| Compound | Space group | System | Method | Volume [Å³/atom] | observed |
|---|---|---|---|---|---|
| ordered Sr<sub>0.5</sub>Ca<sub>0.5</sub>AuGa | P-3m1, trigonal | - | GGA-PBEsol | 22.5 | - |
| Ba2 P2 Si1 | P2<sub>1</sub>/c, monoclinic | - | r2SCAN+rVV10 | 28.9 | - |
| Pt5 W1 | P-62m, hexagonal | at 3 GPa | GGA-PBEsol | 14.9 | - |
| C<sub>16</sub>H<sub>8</sub>F<sub>2</sub>N<sub>2</sub>S<sub>2</sub> | P2<sub>1</sub>/c, monoclinic | - | r2SCAN+D3(BJ) | 11.3 | - |
| K3Pr2DyTe6 | C2/m | - | r2SCAN+rVV10 | 36.5 | - |
| Ca5MgGe2O2 | Imm2 | - | MACE-MPA-0 (machine-learned potential) | 20.7 | - |
| N4 Si2 Ti1 | P6<sub>3</sub>mc, hexagonal | - | r²SCAN | 10.6 | - |
| O8 Te3 Ti1 | Ia-3, cubic | - | r²SCAN | 14.1 | volume 13.73 Å³/atom (diffraction) |